First-principles data

According to r2SCAN, Ca2(Se2O5)(SeO3) (P-1) has a vibrational entropy (50 K) of 26 J/(mol K), a vibrational entropy (100 K) of 84 J/(mol K), a vibrational entropy (200 K) of 199 J/(mol K), a vibrational entropy (298 K) of 290 J/(mol K), a vibrational entropy (600 K) of 485 J/(mol K) and a vibrational entropy (1000 K) of 642 J/(mol K).
According to r²SCAN+rVV10, RbCaAs (P4/nmm) has a vibrational entropy (50 K) of 24.3 J/(mol K), a vibrational entropy (100 K) of 56.7 J/(mol K), a vibrational entropy (200 K) of 101.1 J/(mol K), a vibrational entropy (298 K) of 129.6 J/(mol K), a vibrational entropy (600 K) of 180.9 J/(mol K) and a vibrational entropy (1000 K) of 218.7 J/(mol K).
At the r2SCAN level, AlTiN2 (P4/mmm) shows a vibrational entropy (50 K) of 0.8 J/(mol K), a vibrational entropy (100 K) of 6.4 J/(mol K), a vibrational entropy (200 K) of 29.2 J/(mol K), a vibrational entropy (298 K) of 53.6 J/(mol K), a vibrational entropy (600 K) of 110.8 J/(mol K) and a vibrational entropy (1000 K) of 158.8 J/(mol K).
According to r2SCAN, Li2Si2O5 (Pbcn) has a vibrational entropy (50 K) of 4.5 J/(mol K), a vibrational entropy (100 K) of 22.5 J/(mol K), a vibrational entropy (200 K) of 71.1 J/(mol K), a vibrational entropy (298 K) of 120.6 J/(mol K), a vibrational entropy (600 K) of 239.4 J/(mol K) and a vibrational entropy (1000 K) of 342.9 J/(mol K). When Li2Si2O5 (phase not stated) is measured, the standard entropy is 125.5 J/(mol K) (298 K).
According to r2SCAN, Hg6Si2O7 (C2/m) has a vibrational entropy (50 K) of 96 J/(mol K), a vibrational entropy (100 K) of 200 J/(mol K), a vibrational entropy (200 K) of 351 J/(mol K), a vibrational entropy (298 K) of 459 J/(mol K), a vibrational entropy (600 K) of 684 J/(mol K) and a vibrational entropy (1000 K) of 866 J/(mol K).
According to r2SCAN, Cu3AsS4 (Pmn21) has a vibrational entropy (50 K) of 27.2 J/(mol K), a vibrational entropy (100 K) of 81.6 J/(mol K), a vibrational entropy (200 K) of 178.4 J/(mol K), a vibrational entropy (298 K) of 248.0 J/(mol K), a vibrational entropy (600 K) of 380.8 J/(mol K) and a vibrational entropy (1000 K) of 480.8 J/(mol K). In the lab, it shows a standard entropy of 258 J/(mol K) (298.15 K, evaluated compilation).
At the r²SCAN+U level, CaNiP2O7 (P-1) shows a vibrational entropy (50 K) of 10 J/(mol K), a vibrational entropy (100 K) of 41 J/(mol K), a vibrational entropy (200 K) of 114 J/(mol K), a vibrational entropy (298 K) of 178 J/(mol K), a vibrational entropy (600 K) of 327 J/(mol K) and a vibrational entropy (1000 K) of 453 J/(mol K).
According to r²SCAN+U, ZrTaVO6 (P42nm) has a vibrational entropy (50 K) of 9.9 J/(mol K), a vibrational entropy (100 K) of 37.8 J/(mol K), a vibrational entropy (200 K) of 107.1 J/(mol K), a vibrational entropy (298 K) of 168.3 J/(mol K), a vibrational entropy (600 K) of 303.3 J/(mol K) and a vibrational entropy (1000 K) of 412.2 J/(mol K).
At the r²SCAN+U level, Ac2NiO4 (I4/mmm) shows a vibrational entropy (50 K) of 21.0 J/(mol K), a vibrational entropy (100 K) of 62.3 J/(mol K), a vibrational entropy (200 K) of 135.8 J/(mol K), a vibrational entropy (298 K) of 191.8 J/(mol K), a vibrational entropy (600 K) of 303.8 J/(mol K) and a vibrational entropy (1000 K) of 390.6 J/(mol K).
At the r2SCAN level, InTaO4 (Pnc2) shows a vibrational entropy (50 K) of 7.2 J/(mol K), a vibrational entropy (100 K) of 28.8 J/(mol K), a vibrational entropy (200 K) of 76.2 J/(mol K), a vibrational entropy (298 K) of 117.0 J/(mol K), a vibrational entropy (600 K) of 205.8 J/(mol K) and a vibrational entropy (1000 K) of 279.0 J/(mol K).
At the r2SCAN level, Zr3Pd4Bi2Sb2 (I-42m) shows a vibrational entropy (50 K) of 50 J/(mol K), a vibrational entropy (100 K) of 153 J/(mol K), a vibrational entropy (200 K) of 311 J/(mol K), a vibrational entropy (298 K) of 414 J/(mol K), a vibrational entropy (600 K) of 602 J/(mol K) and a vibrational entropy (1000 K) of 740 J/(mol K).
At the r²SCAN+U level, Ca2Mn3O8 (C2/m) shows a vibrational entropy (50 K) of 6 J/(mol K), a vibrational entropy (100 K) of 32 J/(mol K), a vibrational entropy (200 K) of 116 J/(mol K), a vibrational entropy (298 K) of 198 J/(mol K), a vibrational entropy (600 K) of 387 J/(mol K) and a vibrational entropy (1000 K) of 543 J/(mol K).
According to r2SCAN, ZnAlPSe (R3m) has a vibrational entropy (50 K) of 10.4 J/(mol K), a vibrational entropy (100 K) of 34.4 J/(mol K), a vibrational entropy (200 K) of 78.8 J/(mol K), a vibrational entropy (298 K) of 112.0 J/(mol K), a vibrational entropy (600 K) of 177.2 J/(mol K) and a vibrational entropy (1000 K) of 227.2 J/(mol K).
According to r2SCAN, La2NSeF (C2/m) has a vibrational entropy (50 K) of 18.5 J/(mol K), a vibrational entropy (100 K) of 54.5 J/(mol K), a vibrational entropy (200 K) of 114.0 J/(mol K), a vibrational entropy (298 K) of 156.5 J/(mol K), a vibrational entropy (600 K) of 239.0 J/(mol K) and a vibrational entropy (1000 K) of 301.5 J/(mol K).
According to r²SCAN+rVV10, BaCdSbF (P4/nmm) has a vibrational entropy (50 K) of 27.6 J/(mol K), a vibrational entropy (100 K) of 70.0 J/(mol K), a vibrational entropy (200 K) of 128.8 J/(mol K), a vibrational entropy (298 K) of 166.4 J/(mol K), a vibrational entropy (600 K) of 234.8 J/(mol K) and a vibrational entropy (1000 K) of 285.6 J/(mol K).
According to r2SCAN, Ba2As6O11 (P1) has a vibrational entropy (50 K) of 68 J/(mol K), a vibrational entropy (100 K) of 175 J/(mol K), a vibrational entropy (200 K) of 355 J/(mol K), a vibrational entropy (298 K) of 494 J/(mol K), a vibrational entropy (600 K) of 783 J/(mol K) and a vibrational entropy (1000 K) of 1013 J/(mol K).